{"formula": "Au₅Ba", "sg": "P6/mmm", "measured": "volume = 21.23 Å³/atom (diffraction)", "xc": "r2SCAN+rVV10", "volume [Å³ per atom]": 22}
{"formula": "Tl₃BSe₂S", "sg": "P2₁/m", "xc": "r2SCAN+rVV10", "energy of formation [eV per atom]": -0.4}